First-principles data

At the r2SCAN level, trigonal La$_{4}$Ag$_{3}$Ga$_{2}$ [P$\bar{3}$m1] shows a plasma energy ħω_p of 2.54 eV, a √⟨v_F²⟩ of 2.50 ×10⁵ m/s, a product of resistivity and mean free path of 21.1 ×10⁻¹⁶ Ω m², a minimum plasma energy ħω_p of 2.31 eV, a largest principal plasma frequency of 2.65 eV and a ρλ product along the best axis of 19.1 ×10⁻¹⁶ Ω m².

According to HSE06, stannite Cu2HgGeS4 [I-42m] (+1% biaxial strain in the (100) plane) has a length of lattice vector c of 10.71 Å, a crystallographic density D$_{x}$ of 5.395 g/cm3, an average distance from each atom to its closest neighbor of 2.308 Å, a distance from mercury to the closest atom in its first coordination shell of 2.564 Å, a maximum first-shell Hg–neighbour separation r$_{max}$ of 2.564 Å and a strain component in the direction normal to (100) of -1.208 %. In experiments on unstrained Cu2HgGeS4 (stannite, I-42m), a = 5.49, c = 10.55 Å (300 K). In experiments on unstrained Cu2HgGeS4 (tetragonal, low-temperature modification, I-42m), the density is 5.5339 g/cm³ (X-ray density).

According to r2SCAN, PdCuSb4 [P21/c] has a Pd-4d N(E$_{F}$) per eV per Pd atom of 0.20, a Cu-3d N(E$_{F}$) per eV per Cu atom of 0.17, a Sb-5s N(E$_{F}$) per eV per Sb atom of 0.061 and a Sb-5p N(E$_{F}$) per eV per Sb atom of 0.52.

According to r2SCAN, orthorhombic Nb$_{3}$BAs [Cmcm] (remark: metallic, and in good metals electrons carry most of the heat) has a B/G ratio of 2.09, a speed of sound (longitudinal) of 6.40 km s⁻¹, a S-wave velocity V$_{S}$ of 3.46 km s⁻¹, a mean sound velocity v$_{m}$ of 3.86 km s⁻¹, a Debye temperature of 464 K and a minimum lattice thermal conductivity of 1.2 W m-1 K-1.

At the r²SCAN+rVV10 level, a Pt(110) [Fm$\bar{3}$m]/Pt$_{3}$Ge$_{2}$(101) [Pnma] stack, coincidence cell 3 shows a W$_{sep}$ of 3.44 J m-2, a shortest interatomic distance across the interface of 2.30 Å and a contact potential difference (CPD) of 0.546 eV.

According to r²SCAN+rVV10, triclinic Li$_{2}$Cr$_{2}$O$_{7}$ (lithium bichromate) [P$\bar{1}$] has a volume of 13 Å3/atom.

At the SOGGA level, Sn substituting for V in WV2O6 [P42/mnm] (1 in 8) shows a DOS within ~0.4 eV of E$_{F}$ of 0.482 states/eV per atom, a spin polarization near the Fermi level of 66.87 %, a total spin magnetic moment of the cell of 14.86 μB and a maximum site-projected spin moment of 1.795 μB.

At the r2SCAN level, cubic KAg$_{3}$Mg$_{4}$F$_{12}$ [Im$\bar{3}$] shows a B/G ratio of 2.16, a speed of sound (longitudinal) of 5.57 km s⁻¹, a S-wave velocity V$_{S}$ of 2.98 km s⁻¹, a mean sound velocity v$_{m}$ of 3.33 km s⁻¹, a Debye temperature of 432 K and a minimum lattice thermal conductivity of 1.2 W m-1 K-1.

At the PBEsol level, rhombohedral KBrCl$_{2}$ [R$\bar{3}$m] shows a static relative permittivity of 6.

According to r2SCAN, a vacancy on the Zn sublattice next to a Sn atom occupying an In lattice site in monoclinic InGaZnO$_{4}$ (indium gallium zinc oxide) [P2/m] (alloy with ordered site occupancy) (remark: Sn_In–v_Zn can rearrange into a lower defect) has a binding energy E$_{b}$ for $\mathrm{Sn_{In}}^{+}$ + $\mathrm{V_{Zn}}^{2-}$ → ($\mathrm{Sn_{In}}$–$\mathrm{V_{Zn}}$)$^{-}$ (energy released on pairing) of 0.71 eV.

At the PET-OMAD-S (machine-learned potential) level, B11 TiAg [P4/nmm] (-1.6% uniaxial strain along [110]) shows a volume of 16 Å3/atom. As measured, unstrained TiAg (P4/mmm) has a volume of 17.17 Å³/atom (diffraction).

At the vdW-DF2 level, hexagonal hafnium diboride shows a calculated band gap of 0.0 eV. As measured, it has a band gap of 0 eV (a metal, no gap).

At the r2SCAN level, tetragonal MnNiPtZn [I$\bar{4}$m2] shows a minimum Mn–Ni interatomic distance of 2.62 Å, a minimum Mn–Pt interatomic distance of 2.62 Å and a minimum Ni–Zn interatomic distance of 2.62 Å.

At the r2SCAN level, tetragonal Mg$_{4}$PdZn$_{3}$ [P4/mmm] shows a volume of 17 Å3/atom.

At the r2SCAN level, monoclinic K$_{2}$BeSi$_{4}$O$_{10}$ [P2$_{1}$/c] shows a formation energy relative to the convex hull of 0.0 meV per atom, a cohesive energy of 6.00 eV/atom and a crystallographic density D$_{x}$ of 2.56 g/cm3.

According to HSE06, hexagonal TbAuSn [P6$_{3}$mc] has an intrinsic a-axis thermopower at 300 K of -12 μV K⁻¹, an intrinsic a-axis thermopower at 600 K of -16 μV K⁻¹, an intrinsic a-axis thermopower at 900 K of -13 μV K⁻¹, a Seebeck coefficient along c at zero doping and T = 300 K of -26 μV K⁻¹, a Seebeck coefficient along c at zero doping and T = 600 K of -43 μV K⁻¹ and a Seebeck coefficient along c at zero doping and T = 900 K of -52 μV K⁻¹.

According to r²SCAN+U, cubic K$_{2}$PbNi(NO$_{2}$)$_{6}$ (potassium lead hexanitronickelate(II)) [Fm$\bar{3}$] has a √⟨u²⟩ per Cartesian component for K at 0 K of 0.077 Å, a √⟨u²⟩ per Cartesian component for Pb at 0 K of 0.036 Å, a √⟨u²⟩ per Cartesian component for Ni at 0 K of 0.043 Å, a √⟨u²⟩ per Cartesian component for N at 0 K of 0.061 Å and a √⟨u²⟩ per Cartesian component for O at 0 K of 0.077 Å.

At the PET-MAD-S 1.6+D3(BJ) (machine-learned potential) level, orthorhombic CBr$_{3}$F (fluorotribromomethane) [Pnma] shows an E$_{form}$ of -0.5 eV/atom.

At the r2SCAN level, tetragonal SrRu$_{2}$Zn$_{2}$B [P4/mmm] shows a Sr-site V$_{zz}$ of -8.00 ×10²¹ V/m², a (V$_{xx}$ − V$_{yy}$)/V$_{zz}$ at the Sr site of 0.00, a Sr quadrupolar coupling constant C$_{Q}$ (absolute value) of 59.0 MHz, a highest zero-field quadrupole resonance frequency of the Sr nuclei of 9.84 MHz, a Ru-site V$_{zz}$ of 13.8 ×10²¹ V/m² and a (V$_{xx}$ − V$_{yy}$)/V$_{zz}$ at the Ru site of 0.56.

According to r2SCAN, monoclinic Sr$_{2}$MoO$_{5}$ [C2/m] (remark: elastically unstable) has an elastic constant C$_{11}$ of 71.4 GPa, an elastic constant C$_{12}$ of 36.3 GPa, an elastic constant C$_{13}$ of 15.5 GPa, an elastic constant C$_{22}$ of 81.5 GPa, an elastic constant C$_{23}$ of 9.4 GPa and an elastic constant C$_{33}$ of 63.6 GPa.

According to r²SCAN, against HSE06's band edges, the Cl interstitial in monoclinic Sr$_{3}$W$_{2}$O$_{9}$ [C2/c] has a donor ionisation energy (E$_{C}$ − E$_{D}$) of 2.81 eV, an acceptor level position above E$_{v}$ of 1.48 eV and a depth of the defect's deepest level from the nearer band edge of 1.48 eV.

According to r2SCAN, tetragonal YIn(PO$_{4}$)$_{2}$ [I$\bar{4}$m2] (remark: signs depend on the cell's orientation) has an ionic part of the EO coefficient r$_{51}$ of -0.37 pm/V and an ionic part of the EO coefficient r$_{13}$ of 0.17 pm/V.

At the r2SCAN level, orthorhombic YbPtIn$_{2}$ [Cmcm] shows a bulk elastic modulus of 85 GPa.

According to HSE06, monoclinic MnFeCo$_{2}$Ni$_{6}$ [P2$_{1}$/m] (remark: doubtful: the run may have ended in a false, metastable or unconverged electronic or spin state) has a DOS within ~0.4 eV of E$_{F}$ of 0.297 states/eV per atom and a spin polarization near the Fermi level of -34.93 %.